First-principles data

| formula | symmetry | case | theory | remark | result | measured |
|---|---|---|---|---|---|---|
| ThO2 | Fm-3m, #225 | - | HSE06 | - | computed least direct gap 6.23 eV; computed band gap with spin-orbit coupling 6.10 eV | band gap 5.4 eV (fluorite (cubic), single crystal, spectroscopic ellipsometry), band gap 5.5 eV (approximate) |
| AlN | - | B–N complex (B(Al)–N(i)) | r2SCAN | the host may rearrange around B_Al–N_i(-3); B_Al–N_i(-3) may not be converged | binding energy (positive if they attract) (B_Al(0) + N_i(-3) → B_Al–N_i(-3)) 1.57 eV | - |
| hexagonal Ru (10-11) on a monoclinic ZrO2 (110) substrate | - | - | r2SCAN+rVV10 | - | shortest distance across 2.03 Å; interface dipole 1.43 eV | - |
| Pt3C | R-3c, #167 | - | HSE06 | - | computed band gap 0.00 eV | - |
| HgZnS2 | Cm, #8 | vacancy on the Hg sublattice (VHg), Wyck. 2a, frac. coords. 0 0 0, most defect-favoring growth limit | r2SCAN with HSE06 band edges | further charges may be stable | formation energy with Fermi level in mid gap 1.49 eV | - |
| PbBi3O7 | C2221, #20 | - | r2SCAN | - | mean Bader basin volume (Pb) 14.1 Å³; mean Bader basin volume (Bi) 17.8 Å³; mean Bader basin volume (O) 14.4 Å³ | - |
| FrYCdS3 | Cmcm, #63 | - | r2SCAN+rVV10 | - | hole mass (along b) 1.3 m_e; hole mass (along a) 1.7 m_e; hole mass (along c) 2.4 m_e | - |
| TaWS2Te2 | P-6m2 | Nb substituting for Ta, 25% Nb | HSE06+D3(BJ) | doubtful: the cells may differ in a second way, such as a distortion that only some of them made, so their differences needn't come from the stated change | density of states within about 0.4 eV of the Fermi level 0.417 states/eV per atom | - |
| TlHgAsS3 | Cmce, #64 | holes | HSE06 with spin–orbit coupling | - | Seebeck coefficient at 600 K (doping 1e+18 per cm³) 691 μV/K; Seebeck coefficient at 600 K (doping 1e+19 per cm³) 493 μV/K; Seebeck coefficient at 600 K (doping 1e+20 per cm³) 299 μV/K; Seebeck coefficient at 600 K (doping 1e+21 per cm³) 122 μV/K | - |
| Y3ScZn | Cmcm, #63 | - | r2SCAN | - | resistivity times mean free path along worst axis 93.2 ×10⁻¹⁶ Ω m² | - |
| YZr2Ir2In3 | Amm2, #38 | - | r2SCAN | - | mean interband ε2 from 800 to 2500 nm 41 | - |
| CaLa2MgO | P4/mmm | - | r2SCAN+rVV10 | - | permittivity at 633 nm (ε1) -6.2; permittivity at 633 nm (ε2) 14 | - |
| Y11Ta5O28 | Pm, #6 | - | r2SCAN | - | elastic constant (C46) -0.7 GPa | - |
| SrSnVO5 | C2/c, #15 | - | r2SCAN+U | elastically unstable | elastic constant (C44) 7.3 GPa; elastic constant (C55) 64.3 GPa; elastic constant (C66) 29.0 GPa; elastic constant (C15) 38.3 GPa; elastic constant (C25) 5.4 GPa; elastic constant (C35) -12.1 GPa | - |
| HgZn3S4 | P-43m, #215 | - | r2SCAN | - | isochoric specific heat at 298 K 0.347 J/(g K) | - |
| Fe13Si2 | P-1, #2 | - | r2SCAN | - | log moment slope with log volume 0.80; hydrostatic bulk modulus 166 GPa | - |